| Compound | Symmetry | Case | experiment | Functional | Remark | Result |
|---|---|---|---|---|---|---|
| Ba2UCu2As4 | C2/m | - | - | r2SCAN+rVV10 | - | principal EFG component Vzz at the Ba site -5.38 ×10²¹ V/m²; quadrupole asymmetry parameter for barium 0.06; size of the Ba NMR quadrupolar coupling CQ 30.7 MHz; Ba NQR frequency ν_NQR (highest line) 15.4 MHz; principal EFG component Vzz at the Cu site -2.21 ×10²¹ V/m²; quadrupole asymmetry parameter for copper 0.17 |
| MgSn2F6 | Pmn21 | - | - | r2SCAN+rVV10 | - | V/N 15 Å3/atom |
| AlVTe2O8 | P2_1/c | - | a = 7.935 Å (298 K, X-ray diffraction, on the paper's own axes) | r2SCAN+D3 | - | lattice parameter a 7.878 Å; lattice constant b 4.803 Å; unit-cell edge length c 17.583 Å; crystallographic angle β 113.16 degrees |
| MgNi6Ga6 | Immm | - | - | DFT-r2SCAN | - | principal EFG component Vzz at the Mg site -0.71 ×10²¹ V/m²; quadrupole asymmetry parameter for magnesium 0.49; size of the Mg NMR quadrupolar coupling CQ 3.40 MHz; Mg NQR frequency ν_NQR (highest line) 0.979 MHz |
| Pb2Zn2SeSTe2 | Pm | - | - | DFT-PBEsol | - | enthalpy of formation -0.4 eV per atom |
| SrYMg6 | Amm2 | - | - | DFT-r2SCAN | metallic, and in good metals electrons carry most of the heat | B/G 2.89; vl 4.51 km s⁻¹; transverse sound velocity 2.19 km s⁻¹; vm 2.46 km s⁻¹; Debye temperature θD 244 K; κL,min 0.55 W m-1 K-1 |
| TiTaMnFe | F-43m | - | - | DFT-r2SCAN | - | avg. Bader vol. (Ti) 9.3 Å3; avg. Bader vol. (Ta) 14.9 Å3; avg. Bader vol. (Mn) 14.4 Å3; avg. Bader vol. (Fe) 15.2 Å3 |
| BaCa3Pd | I4mm | - | - | DFT-HSE06 | - | calculated energy gap 0.0 eV |
| monolayer phosphorene on Re(0001) | - | - | - | r2SCAN+rVV10 | the sheet didn't stay whole | work of separation without relaxation 4.10 J/m²; interlayer distance 2.06 Å; work function Φ of the contact 5.11 eV; change in E_vac after adding the 2D layer -0.689 eV |
| CeFeSiN | P4/nmm | - | - | DFT-r2SCAN | - | magnetisation μ0M 0.57 T; Fermi-level spin polarization 85 % |
| CaMg3Zn4 | Pmma | - | - | DFT-r2SCAN | - | V/N 19 Å3/atom |
| Sr2YTaO6 | P21/c | - | - | DFT-r2SCAN | - | stiffness matrix element C46 6.1 GPa |
| Hf4SiC2P | P-6m2 | - | - | DFT-r2SCAN | metallic, and in good metals electrons carry most of the heat | electronic part of the thermal conductivity at 300 K derived from the electrical resistivity via the W–F law 20 W m-1 K-1; B/G 1.42; vl 5.67 km s⁻¹; transverse sound velocity 3.41 km s⁻¹; vm 3.77 km s⁻¹; Debye temperature θD 452 K; κL,min 1.1 W m-1 K-1 |
| WOBr4 | I4 | S_Br defect | - | DFT-HSE06 | further charges may be stable | ε(3+/+) − Ev 0.19 eV; Ec − ε(3+/+) 1.61 eV; ε(+/-) − Ev 1.23 eV; Ec − ε(+/-) 0.57 eV |
| DyPSe3S | P-1 | Mg_Dy defect | - | DFT-HSE06 | 4f levels left out | ε(0/-) − Ev 0.66 eV; Ec − ε(0/-) 1.46 eV |
| I-43d Cu15Si4(110) on Fm-3m Li3Sb(110) | - | - | - | r2SCAN+rVV10 | - | minimum interfacial distance 2.51 Å; interface dipole potential 0.56 eV |
| MgSnF4 | P-1 | - | - | DFT-r2SCAN | - | principal EFG component Vzz at the Sn site -19.5 ×10²¹ V/m²; quadrupole asymmetry parameter for tin 0.23 |
| Mg3HgSe4 | P-43m | - | - | r2SCAN+rVV10 | - | enthalpy of formation -1.1 eV per atom |
| K5SbSe4 | Cmc21 | (130) surface | - | r2SCAN+rVV10 | a learned potential puts a cut that couldn't be used 0.07 J/m² lower | surface ionization potential (semilocal DFT) 3.65 eV; surface semilocal EA 2.31 eV |
| V5Sb4(110) surface | I4/m | 13.8 Å thick film | - | r2SCAN+D3(BJ)+SOC | - | calculated energy gap 0.0 eV |
| Rb4La3BiS8 | R-3m | - | - | DFT-HSE06 | - | calculated energy gap including spin-orbit interaction 2.88 eV |
| Mn2VS4 | P-1 | temperature: 600 K | - | DFT-r2SCAN | metallic, and in good metals electrons carry most of the heat; the lattice part leaves out scattering by electrons, so may be too high | κL along a in a single 100 nm grain 2.3 W m-1 K-1; lattice contribution to the thermal conductivity along b within one grain of size 100 nm 2.4 W m-1 K-1; single-grain lattice thermal conductivity κl (c axis, 100 nm grain) 2.5 W m-1 K-1 |
| BaScSb | P4/nmm | - | - | r2SCAN+rVV10 | - | principal EFG component Vzz at the Ba site 1.08 ×10²¹ V/m²; quadrupole asymmetry parameter for barium 0.00; size of the Ba NMR quadrupolar coupling CQ 6.19 MHz; Ba NQR frequency ν_NQR (highest line) 3.09 MHz; principal EFG component Vzz at the Sc site 1.10 ×10²¹ V/m²; quadrupole asymmetry parameter for scandium 0.00 |
| KTlO | C2/m | - | - | DFT-PBEsol | - | direction-averaged hole mass mh (harmonic mean) 1.513 m0 |